Computed values

Calculations on BiGa2AlN4 [Aem2] with DFT (LDA) (remark: doubtful: it includes the strain energy of another functional's geometry) yield an energy relative to the I-4 order of 2.795 meV/atom.

With DFT-r2SCAN, we obtain for La3RhSi2 [Pnma] a resistivity times mean free path along worst axis of 151 ×10⁻¹⁶ Ω m².

With DFT-r2SCAN, we obtain for YNiO2 [P4/mmm] (constrained to the LaNiO2 lattice) (remark: doubtful) an elastic constant C44 of 11.36 GPa, a largest spin moment on one atom of 0.940 μB and a Poisson's ratio (Hill average) of 0.319.

Calculations on TaPt [Pmma] with DFT-HSE06 (remark: doubtful: it includes the strain energy of another functional's geometry) yield a formation energy of -0.74 eV/atom.

Calculations on Sr4PtN [C2/c] with DFT-r2SCAN yield an interband ε2 (3 eV) of 4.7 and an interband ε2 (5 eV) of 3.4.

Calculations on p-type conduction in cubic PtBi2 with HSE06 + SOC yield a Seebeck coefficient at 600 K (doping 1e+18 per cm³) of 13 μV/K, a Seebeck coefficient at 600 K (doping 1e+19 per cm³) of 14 μV/K, a Seebeck coefficient at 600 K (doping 1e+20 per cm³) of 17 μV/K and a Seebeck coefficient at 600 K (doping 1e+21 per cm³) of 32 μV/K.

With r²SCAN+rVV10, we obtain for RbAgZrCl6 [P-31c] a quadrupole coupling size (Cl) of 10.2 MHz and a highest NQR line (Cl) of 5.38 MHz.

With r²SCAN + SOC, we obtain for conduction electrons in InAlSe2 [C2/c] (remark: The undoped crystal's own electrons and holes change the coefficient by 10 μV/K or more up to 10¹⁸ per cm³ at 600 K and up to 10¹⁹ at 900 K, and the second set's often at heavier doping and lower temperature too. Those values hang on the gap, and on giving electrons and holes the same relaxation time. r2SCAN usually makes a gap too narrow. HSE06 gives these bands a gap of 0.56 eV) a Seebeck coefficient at 300 K (doping 1e+18 per cm³) of -336 μV/K, a Seebeck coefficient at 300 K (doping 1e+19 per cm³) of -155 μV/K and a Seebeck coefficient at 300 K (doping 1e+20 per cm³) of -47 μV/K.

With HSEsol, we obtain for hcp Hf [P6_3/mmc] a computed band gap of 0.00 eV. As measured, it has a band gap of 0 eV (a metal, no gap).

Calculations on Mg3Pt2Si4 [C2/m] with DFT-r2SCAN (remark: metallic, and in good metals electrons carry most of the heat) yield a bulk over shear modulus of 2.69, a longitudinal sound speed of 4.87 km/s, a transverse sound speed of 2.43 km/s, a mean sound speed of 2.72 km/s, a Debye temperature of 316 K and a minimum lattice thermal conductivity of 0.82 W/(m K).

With DFT-r2SCAN, we obtain for Sc3Pd2Ag [P4/mmm] a states at the Fermi level per eV per atom of its element (Sc 3d) of 0.78, a states at the Fermi level per eV per atom of its element (Pd 4d) of 0.18 and a states at the Fermi level per eV per atom of its element (Ag 4d) of 0.074.

With DFT-r2SCAN, we obtain for Ba2Mg3Zn6 [Cmmm] a volume of 25.2 Å³/atom.